DFT results

Formula & Space group & System & Theory & Bulk modulus B$_{0}$ [GPa] & expt. \\
\hline
MoLa$_{3}$O$_{6}$ & R-3 & - & r2SCAN+U & 124 & - \\
AgGaTe2 & P-4m2 & - & PET-OMAD-S (machine-learned potential) & 47 & AgGaTe2 (I-42d): bulk modulus 41.21 GPa (powder) \\
W$_{2}$Nb$_{3}$TaC$_{3}$ & P3m1 & - & PET-MAD-S 1.6 (machine-learned potential) & 254 & - \\
BiSbAs$_{2}$ & P3m1 & - & r2SCAN+rVV10 & 33 & - \\
PtCoY$_{2}$O$_{6}$ & P2$_{1}$/c & - & r2SCAN+U & 186 & - \\
Mn$_{6}$Si$_{2}$B & P-62m & - & PBEsol & 190 & - \\
IrRh3Cu & Cm & - & PET-OMat-S (machine-learned potential) & 236 & - \\
ZnMg$_{3}$Si$_{2}$O$_{8}$ & R-3m & - & PBEsol & 187 & - \\
Zn$_{2}$Co$_{2}$AgAu$_{2}$ & C2/m & - & PET-OMat-S (machine-learned potential) & 118 & - \\
NaW$_{2}$O$_{9}$As & P2$_{1}$2$_{1}$2$_{1}$ & - & r2SCAN & 49 & - \\
Pd3Mg2In & P-3m1 & - & PET-OMAD-S (machine-learned potential) & 109 & - \\
Ta4Fe4Si7 & I4/mmm & - & r2SCAN & 208 & - \\
Ni$_{3}$SiB & C2/m & - & r2SCAN & 213 & - \\
Pb$_{3}$Au$_{4}$ & Cmcm & - & r2SCAN & 75 & - \\
WAlLaO$_{6}$ & P312 & - & r2SCAN & 153 & - \\
MgMnSn & P4/nmm & - & PET-OMat-S (machine-learned potential) & 38 & - \\
A15 niobium metal & - & - & PBEsol & 176 & Nb (bcc, Im-3m): bulk modulus 170 GPa \\
calcium magnesium metasilicate & C2/c & - & r2SCAN & 80 & bulk modulus 117.2 GPa (single crystal, single-crystal X-ray P-V data to 10.16 GPa) \\
Al$_{3}$CuAg$_{2}$WMo & P4mm & 1 + 1 superlattice & PET-MAD-S 1.6 (machine-learned potential) & 152 & - \\
RhRuTc$_{6}$Y$_{4}$ & P-3m1 & - & r2SCAN & 174 & - \\
Pd$_{3}$Mg$_{9}$Ba & C2/m & - & r2SCAN & 50 & - \\
scheelite-type barium molybdate & - & - & r2SCAN+U & 63 & bulk modulus 56 GPa (scheelite, high-pressure synchrotron powder X-ray diffraction) \\
Ba2SrIn3Sn3H3 & R3 & - & PBEsol & 38 & - \\
SrGa2Al6 & P4/mmm & - & r2SCAN & 70 & - \\